{"compound": "Tl2VBrCl5", "space_group": "Imm2", "method": "HSE06", "maximum absolute site-projected moment within V spheres [μ_B]": 0.95}
{"compound": "C19H16N2", "space_group": "P-1", "method": "r2SCAN+rVV10", "occupation n_2p per C atom": 2.8, "carbon 2p band centre (filled states only, valence band top at zero) [eV]": -5.08, "occupation n_1s per H atom": 0.7, "hydrogen 1s band centre (filled states only, valence band top at zero) [eV]": -5.92, "occupation n_2p per N atom": 3.7, "nitrogen 2p band centre (filled states only, valence band top at zero) [eV]": -5.10}
{"compound": "Ag5Au3", "space_group": "P4/mmm", "method": "EAM (force field)", "volume [Å³ per atom]": 17.0}
{"compound": "GaB5P6", "space_group": "P3m1", "system": "biaxial ε_∥ = -1.5%, (10-10) plane", "method": "HSE06", "computed E_g [eV]": 0.00}
{"compound": "LaRuIn", "space_group": "C2/m", "method": "r2SCAN", "DOS at E_F [per eV per atom]": 0.63}
{"compound": "CuOsF6", "space_group": "P-1", "method": "r2SCAN+U", "E_f [eV per atom]": -1.88}
{"compound": "potassium tetrafluoropalladate(II) (K2PdF4)", "space_group": "C2/m", "method": "r2SCAN", "r.m.s. amplitude of vibration of potassium parallel to the a axis at 298 K [Å]": 0.141, "root-mean-square displacement of potassium atoms along b at 298 K [Å]": 0.135, "rms displacement of K along c at 298 K [Å]": 0.133, "r.m.s. amplitude of vibration of palladium parallel to the a axis at 298 K [Å]": 0.121, "root-mean-square displacement of palladium atoms along b at 298 K [Å]": 0.103, "rms displacement of Pd along c at 298 K [Å]": 0.118}
{"compound": "CsNaTiO3", "space_group": "Cmcm", "system": "Va_Na center, under the most favorable growth conditions for the defect", "method": "r2SCAN with HSE06 band edges", "remark": "further charges may be stable", "defect formation energy with E_F halfway between the VBM and CBM [eV]": 0.21}
{"compound": "(111)-oriented EuPt4In surface", "space_group": "F-43m", "system": "terminated by half a layer of In over Pt and, on the other side, terminated by half a layer of In over 3 Pt", "method": "r2SCAN", "mean surface excess energy per unit area [J m⁻²]": 1.37, "average isotropic surface stress (positive = tensile) [N/m]": 1.4}
{"compound": "BiNS2F6", "space_group": "Cmmm", "system": "applied [100]–[010] shear of +1.5%", "method": "rev-vdW-DF2", "electron effective mass [m0]": 1.75}
{"compound": "CdCrO4", "space_group": "Cmcm", "method": "r2SCAN", "rigidity modulus [GPa]": 27, "elastic modulus [GPa]": 70}
{"compound": "LiAsF6·3H2O", "space_group": "P63mc", "system": "electrons", "method": "r2SCAN + spin-orbit coupling", "absolute Seebeck coefficient S(T = 900 K) at doping level N = 1e+18 cm⁻³ [μV K⁻¹]": -633, "absolute Seebeck coefficient S(T = 900 K) at doping level N = 1e+19 cm⁻³ [μV K⁻¹]": -435, "absolute Seebeck coefficient S(T = 900 K) at doping level N = 1e+20 cm⁻³ [μV K⁻¹]": -241, "absolute Seebeck coefficient S(T = 900 K) at doping level N = 1e+21 cm⁻³ [μV K⁻¹]": -73}
{"compound": "BaCoF4", "space_group": "Cc", "method": "r2SCAN+U", "band gap pressure coefficient [meV/GPa]": -17.3, "computed hydrostatic deformation potential of the gap (dE_g/dlnV) [eV]": 0.98, "computed volume deformation potential of the minimum direct band gap [eV]": 0.99, "fractional change in magnetic moment per fractional change in volume": 0.02, "bulk modulus B [GPa]": 56.9}
{"compound": "AgCu2InS4", "space_group": "I-42m", "method": "r2SCAN", "remark": "metallic, and in good metals electrons carry most of the heat", "electronic thermal conductivity LσT at 300 K (Wiedemann–Franz) [W/(m K)]": 19, "ratio of bulk modulus to shear modulus": 5.03, "longitudinal sound velocity [km/s]": 4.43, "speed of sound (transverse waves) [km/s]": 1.76, "average elastic wave velocity v_m [km/s]": 1.99, "Debye temperature T_D [K]": 216, "glass limit of κ_lat [W/(m K)]": 0.59}
{"compound": "MnIn", "space_group": "P6/mmm", "system": "under uniaxial strain of -1% in the [11-20] direction", "method": "r2SCAN", "softest optical mode frequency at q = 0 (negative if unstable) [cm^-1]": 52.57}
{"compound": "DyCd2", "space_group": "P6/mmm", "method": "r2SCAN", "color coordinate L*": 75, "colour parameter a*": 8, "CIELAB b*": 6, "C*_ab": 10}
{"compound": "Er2SiO4S", "space_group": "Cmce", "system": "at 600 kelvin", "method": "r2SCAN", "Λ_median of heat-carrying phonons [nm]": 15, "median velocity of the phonons responsible for heat conduction [km/s]": 2.7, "κ-weighted median phonon relaxation time [ps]": 4.9}
{"compound": "K3Pt2O4", "space_group": "Cmcm", "method": "r2SCAN", "stiffness coefficient c44 [GPa]": 9.9, "stiffness coefficient c55 [GPa]": 26.0, "stiffness coefficient c66 [GPa]": 10.5}
{"compound": "YScV2O8", "space_group": "I-4m2", "method": "r2SCAN", "dimensionless Fröhlich coupling strength for electrons": 2.70, "binding energy of the electron polaron [meV]": 186, "polaron mass for electrons [m0]": 2.0, "Fröhlich α (holes)": 5.42, "hole polaron binding energy [meV]": 389, "average longitudinal optical (LO) phonon energy [meV]": 66}
{"compound": "a-ZnO-In2O3-MgO (16.3 mol% MgO and 8.7 mol% In2O3, balance ZnO)", "method": "r2SCAN with HSE06's shift", "remark": "a learned potential made the glass", "refractive index (633 nm)": 2.053}
{"compound": "titanium(IV) nitride (Ti3N4)", "space_group": "R-3m", "method": "PET-OMAD-S (machine-learned potential)", "bulk elastic modulus [GPa]": 227, "expt.": "Ti3N4 (I-43d): bulk modulus 290 GPa (X-ray P-V equation of state in a diamond anvil cell)"}
{"compound": "BaCdBiH", "space_group": "P3m1", "method": "PBEsol", "elastic constant C13 [GPa]": 20.82, "elastic constant C33 [GPa]": 41.08, "elastic constant C44 [GPa]": 27.65, "Poisson's ratio ν_H in the Hill approximation": 0.235, "polycrystalline P-wave velocity [km/s]": 3.060, "transverse acoustic velocity v_T in polycrystalline form [km/s]": 1.800}
{"compound": "KBiSnBr6", "space_group": "P42nm", "method": "r2SCAN+rVV10", "convex hull distance ΔE_hull [meV/atom]": 62, "atomisation energy per atom [eV per atom]": 2.80, "density ρ [g/cm^3]": 4.19, "ΔH_f (incl. SOC) [eV per atom]": -0.995}
{"compound": "Ba2MgAg3Sn4", "space_group": "P-4m2", "method": "r2SCAN", "rigidity modulus [GPa]": 22.7, "elastic modulus [GPa]": 59.2, "Poisson's ratio": 0.31, "density ρ [g/cm^3]": 6.67, "bulk modulus B [GPa]": 51.0, "universal anisotropy": 0.38}